Q: What does r²SCAN give for rhombohedral Lu$_6$MoO$_{12}$ (uniaxial [0001] strain of -2%)?
A: The volume is 12.7 Å³/atom.

Task: estimate the GGA-PBEsol result for V2CrAl [P42/mmc].
Answer: volume 12.8 Å³/atom

Task: estimate the r²SCAN result for Ti2VMoSi4 [Pmm2].
Answer: volume 14.3 Å³/atom

Task: estimate the MACE-MPA-0 (machine-learned potential) result for Rb$_2$LiAgThO$_4$ [Cm, #8].
Answer: volume 18.6 Å³/atom

Q: What does MS2 give for cotunnite-type BaH$_2$?
A: The volume is 18.4 Å³/atom.
As measured, it has a volume of 18.54 Å³/atom (diffraction).

Q: What does r²SCAN give for Pt2TiSn [Cmcm]?
A: The volume is 17.5 Å³/atom.

Q: What does r2SCAN+rVV10 give for CdSn2S2Br2 [C2/m]?
A: The volume is 28.1 Å³/atom.

Q: What does r2SCAN+rVV10 give for C$_6$H$_4$Cl$_3$CsN$_2$O$_3$ [P2$_1$/m, #11]?
A: The volume is 13.8 Å³/atom.
Measurements on it find a volume of 14.36 Å³/atom (200 K, diffraction).

Q: What does r²SCAN give for Li$_3$Sc$_2$NpS$_6$ [C2/m, #12]?
A: The volume is 19.2 Å³/atom.

Task: estimate the GGA-PBEsol result for SiGe [P-6m2] (-0.5% biaxial strain in the (0001) plane).
Answer: volume 21.1 Å³/atom

Task: estimate the r2SCAN+rVV10 result for SrLaAuTe$_3$ [P2$_1$/m, #11].
Answer: volume 33.2 Å³/atom

Task: estimate the r2SCAN+U result for Na$_2$Ba$_2$FeTi$_3$Si$_4$O$_{18}$ [P1, #1].
Answer: volume 12.7 Å³/atom